MoS2 (molybdenite-3R, R3m, hexagonal axes, Z = 3) | experimental | unit cell volume 159.6 Å³, or 17.73 Å³ per atom
Ga2H12C3Se7N2 (P21, 52 atoms per cell, 293 K, diffraction) | experimental | unit cell volume 756.7 Å³, or 14.55 Å³ per atom